Q: What does DFT (PBEsol) give for SnGe₁₃ [I4̄m2] (remark: without LO-TO splitting)?
A: The highest phonon wavenumber at q = 0 (without LO–TO splitting) is 280 cm-1.

Q: What does DFT (PBEsol) give for SnTi₄CdC₂ [P6̄m2] (remark: without LO-TO splitting)?
A: The highest phonon wavenumber at q = 0 (without LO–TO splitting) is 641 cm-1.

Q: What does SevenNet-l3i5 (machine-learned potential) give for Al₂Ga₃N₂As₃ [R3m] (remark: without LO-TO splitting)?
A: The highest phonon wavenumber at q = 0 (without LO–TO splitting) is 586 cm-1.

Q: What does r2SCAN meta-GGA give for In₃CuP₂Se₂ [P4̄m2] (remark: without LO-TO splitting)?
A: The highest phonon wavenumber at q = 0 (without LO–TO splitting) is 329 cm-1.

Task: estimate the r2SCAN+rVV10 result for Mo₂WSe₂Te₄ [P6̄m2] (remark: without LO-TO splitting).
Answer: highest phonon wavenumber at q = 0 (without LO–TO splitting) 297 cm-1

Q: What does r2SCAN meta-GGA give for HfAl₂O₅ [Cmcm] (remark: without LO-TO splitting)?
A: The highest phonon wavenumber at q = 0 (without LO–TO splitting) is 865 cm-1.

Task: estimate the r2SCAN meta-GGA result for TaNiCu2 [P4mm] (remark: without LO-TO splitting).
Answer: highest phonon wavenumber at q = 0 (without LO–TO splitting) 251 cm-1

Task: estimate the rVV10 result for IBr [P2₁/c] (remark: without LO-TO splitting).
Answer: highest phonon wavenumber at q = 0 (without LO–TO splitting) 200 cm-1

Task: estimate the DFT (PBEsol) result for AlV₃ [P4/mmm] (biaxially strained by -1.6% in the (100) plane) (remark: without LO-TO splitting).
Answer: highest phonon wavenumber at q = 0 (without LO–TO splitting) 344 cm-1

Q: What does MACE-MPA-0 (machine-learned potential) give for InMn₇N₂ [P4/mmm] (remark: without LO-TO splitting)?
A: The highest phonon wavenumber at q = 0 (without LO–TO splitting) is 521 cm-1.

Task: estimate the DFT (PBEsol) result for ilmenite-type NbLiO₃ (remark: without LO-TO splitting).
Answer: highest phonon wavenumber at q = 0 (without LO–TO splitting) 774 cm-1
As measured, it has a highest zone-centre phonon of 738 cm⁻¹ (powder, Raman scattering).

Q: What does PET-MAD-S 1.6 (machine-learned potential) give for PbTlI₃ [Pnma] (remark: without LO-TO splitting)?
A: The highest phonon wavenumber at q = 0 (without LO–TO splitting) is 119 cm-1.

Task: estimate the DFT (PBEsol) result for TaNb2Ge6 [C222] (remark: without LO-TO splitting).
Answer: highest phonon wavenumber at q = 0 (without LO–TO splitting) 266 cm-1

Q: What does vdW-DF2 give for ordered Sb₂Se₂Te₀.₅S₀.₅ [P2/m] (remark: without LO-TO splitting)?
A: The highest phonon wavenumber at q = 0 (without LO–TO splitting) is 179 cm-1.

Task: estimate the SOGGA result for YLaRbKTe₄ [P2/m] (biaxially strained by -0.8% in the (001) plane) (remark: without LO-TO splitting).
Answer: highest phonon wavenumber at q = 0 (without LO–TO splitting) 168 cm-1

Task: estimate the PET-OMat-S (machine-learned potential) result for Cu₃AuMg₂ [R3̄m] (remark: without LO-TO splitting).
Answer: highest phonon wavenumber at q = 0 (without LO–TO splitting) 291 cm-1

Q: What does PET-OMat-S (machine-learned potential) give for ordered In₀.₆Al₀.₄P₀.₂Sb₀.₈ [R3m] (remark: without LO-TO splitting)?
A: The highest phonon wavenumber at q = 0 (without LO–TO splitting) is 402 cm-1.

Q: What does PET-OMAD-S (machine-learned potential) give for ordered GeS₀.₂Se₀.₆Te₀.₂ [R3m] ((0001) biaxial strain, ε_∥ = +1%, ε_⊥ = 0) (remark: without LO-TO splitting)?
A: The highest phonon wavenumber at q = 0 (without LO–TO splitting) is 238 cm-1.

Q: What does r2SCAN meta-GGA give for K2NaLiZn2S4 [C222] (remark: without LO-TO splitting)?
A: The highest phonon wavenumber at q = 0 (without LO–TO splitting) is 447 cm-1.

Q: What does r2SCAN meta-GGA give for CaCu3Ti4O12 [Im-3] (remark: without LO-TO splitting)?
A: The highest phonon wavenumber at q = 0 (without LO–TO splitting) is 731 cm-1.
Experimentally, it has a highest zone-centre phonon of 761 cm⁻¹ (powder, Raman scattering at room temperature).

Task: estimate the EAM (force field) result for NiPd₂Co [P4/mmm] (remark: without LO-TO splitting).
Answer: highest phonon wavenumber at q = 0 (without LO–TO splitting) 257 cm-1

Q: What does PET-OMAD-S (machine-learned potential) give for In₄Al₂PBi₅ [P3m1] (remark: without LO-TO splitting)?
A: The highest phonon wavenumber at q = 0 (without LO–TO splitting) is 291 cm-1.

Task: estimate the PET-OMAD-S (machine-learned potential) result for Ga₅Ba₅Si [P6̄m2] (remark: without LO-TO splitting).
Answer: highest phonon wavenumber at q = 0 (without LO–TO splitting) 204 cm-1

Task: estimate the r2SCAN meta-GGA result for Cu₂PtNiSr₄P₄ [Imm2] (biaxially strained by +1% in the (001) plane) (remark: without LO-TO splitting).
Answer: highest phonon wavenumber at q = 0 (without LO–TO splitting) 320 cm-1